SnS2 (Fd-3m, cubic) / GGA-PBEsol / lowest zone-center optical phonon frequency (negative if imaginary) 57.52 1/cm
CuRh2Mn (P4/mmm, tetragonal) / r²SCAN / magnetization 0.91 T / spin polarization ratio at the Fermi level -12 %
rhombohedral YOF / G0W0 with spin-orbit coupling / theoretical bandgap 7.6 eV [experiment: band gap 7.2 eV (powder)]
In4Ni2Sc3 (P-6, hexagonal) / r²SCAN / absorption cross section per unit volume of a small sphere in water from 400 to 700 nm 13 μm²/μm³ / absorption cross section per unit volume of a small sphere in water from 700 to 1350 nm 4.1 μm²/μm³
InHfAg2 (Fm-3m, cubic) / r²SCAN / incompressibility 120 GPa
GdNbO4 (C2/c) / r²SCAN0 / theoretical largest energy gap near the Fermi level 6.139 eV / theoretical electronic gap between occupied and empty levels 6.139 eV / highest spin moment of any atom 6.960 μ_B [experiment: band gap 4.93 eV (monoclinic fergusonite, powder, UV-vis diffuse reflectance)]
Fm-3m TiN(100) on C2/m Ga4GeO8(20-1) / r²SCAN+rVV10 with HSE06 band edges (remark: this method failed a lab check: a barrier's change between two metals on one substrate) / Φ_Bn -0.335 eV / Φ_Bp 4.58 eV
BiSrSe2F (P4/nmm, tetragonal), 2D slab, layer count 1 / PET-MAD-S 1.6+D3(BJ) (machine-learned potential) / energy of cleavage 0.6 J m⁻²
Tb2Ir3Ge5 (Ibam) / r²SCAN / incompressibility 154 GPa
alpha-KMo2O13P3 / r²SCAN+U and HSE06 (remark: has imaginary modes) / optical dielectric constant 2.76 / refractive index 1.66 / birefringence 0.056 / below-gap reflectance 0.062 / electronic contribution to the polarizability 24.0 Å³ per formula unit / highest polar longitudinal optical phonon frequency 1259 1/cm
NiTiP (P63/mmc, hexagonal) / GGA-PBEsol / elastic stiffness c33 200.8 GPa / elastic stiffness c44 88.08 GPa / Drude plasma energy ħω_p averaged over directions 3.777 eV / Drude plasma frequency for light polarized in the basal plane 3.351 eV / intraband plasma frequency ω_p (E ∥ c) 4.509 eV / orientation-averaged ρλ product 10.10 10⁻¹⁶ Ω m²
Ac2UNpO8 (P-1) / r²SCAN / formation energy -3.6 eV/atom
RuFeSrGe2 (I-4m2, tetragonal) / r²SCAN / main component V_zz of the EFG tensor at Sr -4.49 ×10²¹ V/m² / (V_xx − V_yy)/V_zz at the Sr site 0.00 / magnitude of the Sr quadrupole coupling constant 33.1 MHz / highest ν_NQR(Sr) 5.52 MHz / main component V_zz of the EFG tensor at Fe -1.07 ×10²¹ V/m² / (V_xx − V_yy)/V_zz at the Fe site 0.00
CrCaF4 (I4/mcm, tetragonal) / r²SCAN+U and HSE06 / ε_s 7
Al0.0625Ga0.9375As0.5625Sb0.4375/In0.0625Al0.9375As0.8125Sb0.1875 on InP(001) / HSE06 + SOC / conduction-band edge of In0.0625Al0.9375As0.8125Sb0.1875 above that of Al0.0625Ga0.9375As0.5625Sb0.4375 0.252 eV / valence-band edge of Al0.0625Ga0.9375As0.5625Sb0.4375 above that of In0.0625Al0.9375As0.8125Sb0.1875 0.552 eV / theoretical E_g(Al0.0625Ga0.9375As0.5625Sb0.4375) 0.764 eV / theoretical E_g(In0.0625Al0.9375As0.8125Sb0.1875) 1.568 eV
Pmc21 ScAlN2(100) [wurtzite (11-20)] on Pmn21 AgCu2PS4(110) / r²SCAN+rVV10 with HSE06 band edges / valence-band edge of ScAlN2 above that of AgCu2PS4 0.116 eV / conduction-band edge of ScAlN2 above that of AgCu2PS4 1.83 eV
A15 Cr / SOGGA / mean density of states in a window of roughly ±0.4 eV centred on E_F 0.835 states/eV per atom
TcRb2I2Br4 (C2/m, monoclinic) / r²SCAN+rVV10 / CBM effective mass 3.70 m_0
NbNi4Ga (C2/m), +1% biaxial strain in the (010) plane / SevenNet-0 (machine-learned potential) / lowest zone-center optical phonon frequency (negative if imaginary) 90.91 1/cm
TlKS (P3m1, trigonal) / MACE-MPA-0 (machine-learned potential) / lowest zone-center optical phonon frequency (negative if imaginary) 85.15 1/cm
Al6Pd5Rh (Cmmm, orthorhombic) / r²SCAN / R at λ = 450 nm 22 % / R at λ = 550 nm 45 % / R at λ = 633 nm 77 % / R at λ = 650 nm 81 %
Na4P4O8N4H4·2H2O (C2/c, monoclinic) / r²SCAN / theoretical minimum direct energy gap 5.35 eV
TmAgS2 (I41md) / r²SCAN (remark: 4f levels left out) / spontaneous electric polarisation (P_s) 11.6 μC/cm2 / upper bound on the polarization switching barrier 3.1 meV/atom / potential-well depth of the polar phase (upper limit) 3.1 meV/atom / upper limit on the intrinsic ferroelectric switching field E_sw 3.1 MV/cm / energy of the nonpolar reference structure relative to the polar phase 3.1 meV/atom
Sn3AlLa4 (Pmm2, orthorhombic) / r²SCAN / second-order elastic constant C11 99.4 GPa / second-order elastic constant C12 47.0 GPa / second-order elastic constant C13 24.5 GPa / second-order elastic constant C22 85.1 GPa / second-order elastic constant C23 36.3 GPa / second-order elastic constant C33 114 GPa
Zn3NbHf2 (P4/mmm, tetragonal) / r²SCAN / ω_p 1.72 eV / Fermi velocity v_F (rms) 2.65 ×10⁵ m/s / ρ_0λ product 47.6 ×10⁻¹⁶ Ω m² / minimum plasma energy ħω_p 1.55 eV / max. plasma freq. 2.03 eV / resistivity × MFP along the best axis 37.3 ×10⁻¹⁶ Ω m²
Nb3Br7Cl (P3m1, trigonal) / HSE / theoretical minimum direct energy gap 1.26 eV
Ba2MnIr3O12 (R-3m), (11-20) surface, ending in half a plane of O over half a plane of Ir, half a plane of O and Ba2MnIrO4 / r²SCAN / direction-averaged surface stress (tensile positive) 0.3 N/m
MnO2 (R-3m, rhombohedral) / r²SCAN+U+rVV10 / CBM effective mass 0.97 m_0
ordered Mg0.25Cd0.75S0.25Se0.75 (P3m1, trigonal), (0001)-plane biaxial strain: -1.5% / SevenNet-0 (machine-learned potential) / mean atomic volume 28 Å³ per atom
V5CaO7 (P21/m, monoclinic) / r²SCAN+U / net spin moment 0.0 μB per atom
W2BaO6 (Cmcm, orthorhombic), (120) surface plane / r²SCAN / surface formation energy 1.0 J m⁻²
MgSb2 (Immm, orthorhombic) / r²SCAN+rVV10 / absorption cross section per unit volume of a small sphere in water from 400 to 700 nm 11 μm²/μm³ / absorption cross section per unit volume of a small sphere in water from 700 to 1350 nm 4.0 μm²/μm³